Calculated properties

[MACE-MPA-0 (machine-learned potential)] ZrWAlC (space group P63mc): bulk modulus = 154 GPa
[PBEsol] antiperovskite Ti3InC (space group Pm-3m): bulk modulus = 159 GPa
[PBEsol] rock-salt SrS, +3.6% biaxial strain parallel to (001): bulk modulus = 40 GPa [measured: unstrained SrS (Fm-3m): bulk modulus 58 GPa]
[PBEsol] TaMo2 (space group I4/mmm), keeping the WMo2 lattice: bulk modulus = 300 GPa
[PBE] LaIrSi3 (space group I4mm): bulk modulus = 123 GPa
[r2SCAN] KSnI3 (space group Pnma): bulk modulus = 15 GPa
[PBEsol] BaAlGeH (space group P3m1): bulk modulus = 51 GPa
[PBE] Ce2IrIn8 (space group P4/mmm): bulk modulus = 64 GPa [measured: bulk modulus 69.4 GPa (tetragonal Ho2CoGa8 type, powder, 295 K, high-pressure x-ray diffraction)]
[PBEsol] wurtzite GaP (space group P63mc): bulk modulus = 85 GPa [measured: GaP (F-43m): bulk modulus 88 GPa (293 K)]
[PET-OMat-S (machine-learned potential)] AgCuAl (space group P3m1): bulk modulus = 107 GPa
[r2SCAN] Eu2IrGa (space group Amm2): bulk modulus = 49 GPa
[PBEsol] Li (space group Fm-3m): bulk modulus = 14 GPa [measured: Li (Im-3m): bulk modulus 11.6 GPa (isothermal)]
[r2SCAN] TaVB4 (space group P6/mmm): bulk modulus = 304 GPa
[r2SCAN] Ba2ZnF6 (space group Cmce): bulk modulus = 70 GPa
[PBE+D3(BJ)] SrMgO2 (space group P4/mmm): bulk modulus = 109 GPa
[r²SCAN+rVV10] RbAu (space group Pm-3m): bulk modulus = 19 GPa
[SevenNet-0+D3(BJ) (machine-learned potential)] ordered In0.5Ga0.5Se (space group R3m): bulk modulus = 31 GPa
[r²SCAN+U] CoPa2O6 (space group C2/m): bulk modulus = 181 GPa
[r²SCAN+rVV10] CsPdPO4 (space group I4/mcm): bulk modulus = 30 GPa
[r2SCAN] Ca2Pd2In (space group P4/mbm): bulk modulus = 63 GPa
[PBEsol] TaNbMoP3 (space group P3m1): bulk modulus = 216 GPa
[PBEsol] rock-salt CaO (space group Fm-3m): bulk modulus = 116 GPa [measured: bulk modulus 112 GPa (298 K, isothermal)]
[r²SCAN+rVV10] NaTl3Be2F8 (space group P-3m1): bulk modulus = 46 GPa
[PET-MAD-S 1.6 (machine-learned potential)] ordered Hf0.5Zr0.5N (space group P-6m2): bulk modulus = 224 GPa